crystal	space group	case	functional	result	observed
Na2Zn(OH)4	P21/c	(001) surface, ending in H (out of OH) over O, H, Na, O (out of OH) and Zn, from the bulk band edges	HSE06	surface ionization energy 6.3 eV	-
AcBr2F	R3m	-	r2SCAN+rVV10	mean Bader charge (Ac) 2.29 e; mean Bader charge (Br) -0.72 e; mean Bader charge (F) -0.85 e	-
ZrNCl monolayer in contact with Pd(110)	-	-	r2SCAN+rVV10	unrelaxed work of separation 0.644 J/m²; spacing 2.386 Å; work function of the contact 4.889 eV	-
intermetallic YPd2Sn4	Pnma	-	r²SCAN	field gradient Vzz (Y) 3.14 ×10²¹ V/m²; field gradient's asymmetry (Y) 0.57	-
mercury rhodium fluoride HgRhF6	R-3	-	SevenNet-0 (machine-learned potential)	formation energy -1.4 eV per atom	-
yellow indium(I) chloride	-	-	SCAN	volume 29 Å³ per atom	volume 29.56 Å³/atom (diffraction)
BaSn2Ge2	I4/mmm	-	r²SCAN	interband ε2 (3 eV) 15; interband ε2 (5 eV) 5.7	-
intermetallic CaZn2	Imma	-	BLYP	formation energy -0.4 eV per atom	formation enthalpy -22.5 kcal/mol, or -0.325 eV/atom (298 K)
palladium arsenide Pd6As	P4/mmm	-	r²SCAN	formation energy -0.2 eV per atom	-
BiCsP2S6	P21	-	r2SCAN+rVV10	electron density of states mass 8.8 m_e; effective density of conduction states at 300 K 6.6e+20 per cm³; distance to the next conduction band 0.03 eV; hole mass 3.9 m_e; hole density of states mass 5.1 m_e; effective density of valence states at 300 K 2.9e+20 per cm³	-
In3AuPd2Ti3Li2	I-4m2	-	HSEsol	static dielectric constant 30	-
Zr3GeO8	I-42m	-	r²SCAN	electron Frohlich coupling 2.84; electron polaron binding 215 meV; electron polaron mass 2.7 m_e; hole Frohlich coupling 3.54; hole polaron binding 271 meV; hole polaron mass 5.2 m_e	-